Computed values

When hexagonal Cu₃Mo₂Ni (space group #187) (lattice fixed to that of Mo₂Ru₃Ni) is calculated with PBEsol, the lowest optical phonon at the zone centre (negative if imaginary) is 59.64 cm⁻¹.
We ran PBEsol on rhombohedral As₂SiZn (space group #160) (at a pressure of 4.5 GPa) and found that its lowest optical phonon at the zone centre (negative if imaginary) is 55.06 cm⁻¹.
When monoclinic AgBa₂Cu₃O₄ (space group #12) is calculated with PET-OMat-S (machine-learned potential), the lowest optical phonon at the zone centre (negative if imaginary) is 31.42 cm⁻¹.
We ran PBEsol on orthorhombic BaIn₂ (space group #74) and found that its lowest optical phonon at the zone centre (negative if imaginary) is 58.89 cm⁻¹.
When tetragonal SnVZr (space group #129) is calculated with HSE06, the lowest optical phonon at the zone centre (negative if imaginary) is 83.20 cm⁻¹.
When hexagonal Cu₆GaZn (space group #187) is calculated with PET-MAD-S 1.6 (machine-learned potential), the lowest optical phonon at the zone centre (negative if imaginary) is 114.8 cm⁻¹.
When rhombohedral CdGa₄P₄Se (space group #160) (uniaxial strain ε = -1% along [0001]) is calculated with r2SCAN, the lowest optical phonon at the zone centre (negative if imaginary) is 36.42 cm⁻¹, the mean electronic relative permittivity is 8.986 and the long-wavelength refractive index (mean over directions) is 2.998.
When trigonal IrLiTe₂ (space group #164) is calculated with LDA, the lowest optical phonon at the zone centre (negative if imaginary) is 150.3 cm⁻¹.
We ran PBEsol on Si4C3Ge (space group I-42m) and found that its lowest optical phonon at the zone centre (negative if imaginary) is 207.9 cm⁻¹.
We ran PBEsol on triclinic Cd₅HgS₄Te₂ (space group #1) and found that its lowest optical phonon at the zone centre (negative if imaginary) is 30.62 cm⁻¹.
We ran PBEsol on tetragonal BaSe₃ (space group #113) (at a pressure of 0.5 GPa) and found that its lowest optical phonon at the zone centre (negative if imaginary) is 60.35 cm⁻¹, its mean lattice thermal conductivity at 300 K is 1.278 W/(m K), its lattice thermal conductivity across the c axis at 300 K is 1.268 W/(m K), its lattice thermal conductivity along the c axis at 300 K is 1.299 W/(m K) and its mean lattice thermal conductivity at 300 K with a single isotope of each element is 1.287 W/(m K). Measurements on BaSe3 (P-421m) at ambient pressure find a thermal conductivity of 1.07 W/(m K) (polycrystal, 295 K, total thermal conductivity of a semiconductor).
When tetragonal CaInZn₂ (space group #123) is calculated with GAM, the lowest optical phonon at the zone centre (negative if imaginary) is 89.40 cm⁻¹.
When AlTaO4 (space group C2/c) is calculated with r2SCAN (remark: doubtful), the lowest optical phonon at the zone centre (negative if imaginary) is 167.7 cm⁻¹, the mean electronic relative permittivity is 4.657 and the long-wavelength refractive index (mean over directions) is 2.158.
When orthorhombic O (space group #67) is calculated with BEEF-vdW, the lowest optical phonon at the zone centre (negative if imaginary) is 90.54 cm⁻¹.
When rhombohedral InOSc₂ (space group #166) is calculated with HISS, the lowest optical phonon at the zone centre (negative if imaginary) is 106.7 cm⁻¹.
When FeGe2 (space group P42/mnm) is calculated with HSE06, the lowest optical phonon at the zone centre (negative if imaginary) is 78.19 cm⁻¹.
When trigonal PtS₃SeTa (space group #156) is calculated with r2SCAN+D3(BJ), the lowest optical phonon at the zone centre (negative if imaginary) is 17.62 cm⁻¹.
When monoclinic Ag₂La₂O₅ (space group #12) is calculated with PET-OMAD-S (machine-learned potential), the lowest optical phonon at the zone centre (negative if imaginary) is 63.16 cm⁻¹.
When monoclinic AsGaNa (space group #12) (under biaxial strain of -3% in the (001) plane) is calculated with PET-OMat-S (machine-learned potential), the lowest optical phonon at the zone centre (negative if imaginary) is 74.78 cm⁻¹.
We ran r2SCAN on Nb3B2 (space group P4/mbm) and found that its lowest optical phonon at the zone centre (negative if imaginary) is 192.6 cm⁻¹.
We ran MACE-MPA-0 (machine-learned potential) on monoclinic Mg₃S₂Se₄Zn₃ (space group #8) (uniaxial strain ∥ [010]: +2%, transverse dimensions constant) and found that its lowest optical phonon at the zone centre (negative if imaginary) is 51.87 cm⁻¹.
When rhombohedral Br₂CaSr (space group #166) (uniaxial strain ε = -1.5% along [11̄00]) is calculated with PBEsol, the lowest optical phonon at the zone centre (negative if imaginary) is 31.51 cm⁻¹.
We ran r2SCAN on tetragonal Mg₄RbSb₃ (space group #123) (at a pressure of 2 GPa) and found that its lowest optical phonon at the zone centre (negative if imaginary) is 56.39 cm⁻¹.
When cubic CuMgPbPt (space group #216) is calculated with PBEsol, the lowest optical phonon at the zone centre (negative if imaginary) is 67.97 cm⁻¹.